crystal & space group & system & observed & theory & remark & result \\
\hline
SnPbZrRuO6 & Imm2, No. 44 & - & - & DFT-r2SCAN & - & density of states within about 0.2 eV of the Fermi level 0.231 states/eV per atom; spin polarisation near the Fermi level -100 %; largest spin moment on one atom 1.444 μB \\
B2 CoAl & Pm-3m & - & - & DFT-PBEsol & - & density of states within about 0.2 eV of the Fermi level 0.402 states/eV per atom; mean Fermi velocity 2.944 10⁵ m/s; Drude plasma energy (mean over directions) 4.036 eV; resistivity times mean free path, ρλ (mean over directions) 16.95 10⁻¹⁶ Ω m² \\
RuNiSi4 & P4/mmm, No. 123 & - & - & DFT-PBEsol & - & density of states within about 0.2 eV of the Fermi level 0.352 states/eV per atom; shear modulus (Hill average) 49.20 GPa; Young's modulus (Hill average) 134.6 GPa; elastic constant C11 223.4 GPa; elastic constant C12 120.5 GPa; elastic constant C13 155.1 GPa \\
body-centered tetragonal In & - & - & - & DFT-PBE & - & density of states within about 0.2 eV of the Fermi level 0.464 states/eV per atom; mean Fermi velocity 14.35 10⁵ m/s \\
AlNbAs2Cl2 & P2/m & - & - & DFT (LDA) & - & density of states within about 0.2 eV of the Fermi level 0.410 states/eV per atom \\
PdAg & P4/mmm & on the lattice of PdZn & - & DFT-PBE & doubtful & density of states within about 0.2 eV of the Fermi level 0.536 states/eV per atom \\
CaPb2P2 & P-3m1, No. 164 & lattice parameters set to CaCd2P2 values & - & PBEsol+D3(BJ) & - & density of states within about 0.2 eV of the Fermi level 0.315 states/eV per atom \\
AgInS2 & R-3m & - & - & DFT-PBEsol & - & density of states within about 0.2 eV of the Fermi level 0.193 states/eV per atom; mean Fermi velocity 3.402 10⁵ m/s; elastic constant C11 132.2 GPa; elastic constant C12 62.64 GPa; elastic constant C13 62.91 GPa; elastic constant C33 109.7 GPa \\
CdO & Fm-3m & - & - & DFT-PBEsol & doubtful & density of states within about 0.2 eV of the Fermi level 0.048 states/eV per atom \\
nickeline (NiAs) & P63/mmc & at 4 GPa & - & WC & - & density of states within about 0.2 eV of the Fermi level 0.533 states/eV per atom; mean Fermi velocity 5.936 10⁵ m/s \\
δ-TiH2 & Fm-3m & at 6 GPa & - & DFT-PBE & - & density of states within about 0.2 eV of the Fermi level 0.562 states/eV per atom; mean Fermi velocity 1.947 10⁵ m/s \\
SnSeTe & - & sheet & - & LDA (VWN) & - & density of states within about 0.2 eV of the Fermi level 0.434 states/eV per atom \\
HfNbTiN3 & I4mm, No. 107 & lattice parameters set to HfZrTiN3 values & - & r2SCAN+SOC & - & density of states within about 0.2 eV of the Fermi level 0.341 states/eV per atom \\
fcc Ca & Fm-3m & +2% biaxial strain in the (111) plane, other dimensions held & - & DFT-PBEsol & - & density of states within about 0.2 eV of the Fermi level 1.312 states/eV per atom; mean Fermi velocity 3.825 10⁵ m/s; Drude plasma energy (mean over directions) 4.140 eV; Drude plasma energy (along c) 4.041 eV; resistivity times mean free path, ρλ (mean over directions) 12.62 10⁻¹⁶ Ω m²; resistivity times mean free path, ρλ (in the basal plane) 12.62 10⁻¹⁶ Ω m² \\
AlB2-type VB2 & P6/mmm & - & - & DFT-PBE & - & density of states within about 0.2 eV of the Fermi level 0.419 states/eV per atom; mean Fermi velocity 4.775 10⁵ m/s \\
Hf2TiTaN4 & I-4m2, No. 119 & - & - & DFT-PBEsol & - & density of states within about 0.2 eV of the Fermi level 0.394 states/eV per atom; shear modulus (Hill average) 170.9 GPa; Young's modulus (Hill average) 431.5 GPa; elastic constant C11 675.7 GPa; elastic constant C12 118.4 GPa; elastic constant C13 116.5 GPa \\
HfPt2Sn & Fm-3m & on the lattice of HfNi2Sn & - & PBEsol+SOC & - & density of states within about 0.2 eV of the Fermi level 0.461 states/eV per atom; mean Fermi velocity 6.362 10⁵ m/s \\
HfTiGe2Si2 & C2, No. 5 & (100) facet, 4.4 Å thick & - & DFT-PBEsol & doubtful & density of states within about 0.2 eV of the Fermi level 0.674 states/eV per atom \\
TaMoN & P4/nmm, No. 129 & - & - & WC & - & density of states within about 0.2 eV of the Fermi level 0.253 states/eV per atom \\
Au & Fm-3m, No. 225 & - & - & LDA (VWN) & - & density of states within about 0.2 eV of the Fermi level 0.289 states/eV per atom; mean Fermi velocity 13.25 10⁵ m/s \\
body-centered cubic Rb & - & 2 GPa & - & AM05 & - & density of states within about 0.2 eV of the Fermi level 0.908 states/eV per atom; mean Fermi velocity 6.322 10⁵ m/s \\
TaRu2Al & P4/mmm, No. 123 & - & - & DFT-r2SCAN & - & density of states within about 0.2 eV of the Fermi level 0.221 states/eV per atom; mean Fermi velocity 4.668 10⁵ m/s \\
Ba2N & R-3m, No. 166 & - & - & DFT-PBE & - & density of states within about 0.2 eV of the Fermi level 0.652 states/eV per atom; mean Fermi velocity 2.782 10⁵ m/s \\
SiTe2 & - & 2D slab, bilayer, parallel stacking, Te above subsurface Te & - & DFT (LDA) & - & density of states within about 0.2 eV of the Fermi level 0.445 states/eV per atom \\
Co2Ni & I4/mcm, No. 140 & - & - & DFT-PBEsol & - & density of states within about 0.2 eV of the Fermi level 1.146 states/eV per atom; spin polarisation near the Fermi level -73.42 %; largest spin moment on one atom 1.790 μB \\
AlB2-type MgB2 & - & +1.6% strain along [0001], no Poisson relaxation & MgB2 (P6/mmm): plasma energy 6.3 eV (roughly, along c, from the spectral weight below 1.7 eV, at room temperature, by ellipsometry and reflectivity, on a single crystal); unstrained MgB2 (P6/mmm): plasma energy 6.3 eV (in the basal plane, 295 K, ellipsometry and reflectivity) & DFT-PBEsol & - & density of states within about 0.2 eV of the Fermi level 0.234 states/eV per atom; mean Fermi velocity 8.387 10⁵ m/s; Drude plasma energy (mean over directions) 7.052 eV; Drude plasma energy (in the basal plane) 7.278 eV; Drude plasma energy (along c) 6.576 eV; resistivity times mean free path, ρλ (mean over directions) 9.068 10⁻¹⁶ Ω m² \\
PtTe & - & 2D slab, two monolayers stacked with a 180° twist, tellurium above tellurium & - & rev-vdW-DF2 & - & density of states within about 0.2 eV of the Fermi level 0.477 states/eV per atom; binding energy of the two layers 0.391 J/m² \\
YAlGe & I41md & - & - & DFT-PBE & doubtful & density of states within about 0.2 eV of the Fermi level 0.132 states/eV per atom \\
B11 ZrAg & - & - & - & DFT (LDA) & - & density of states within about 0.2 eV of the Fermi level 0.562 states/eV per atom; mean Fermi velocity 4.972 10⁵ m/s \\
MnP-type RhGe & - & (001) facet, 12.9 Å thick & - & DFT-PBE & - & density of states within about 0.2 eV of the Fermi level 0.460 states/eV per atom \\
AlWCAs & P3m1 & - & - & DFT-PBE & - & density of states within about 0.2 eV of the Fermi level 0.559 states/eV per atom; mean Fermi velocity 6.351 10⁵ m/s \\
inverse perovskite Ti3InC & - & - & - & DFT-PBEsol & - & density of states within about 0.2 eV of the Fermi level 0.672 states/eV per atom; shear modulus (Hill average) 99.92 GPa; Young's modulus (Hill average) 247.8 GPa; elastic constant C11 319.9 GPa; elastic constant C12 78.55 GPa; elastic constant C44 88.06 GPa \\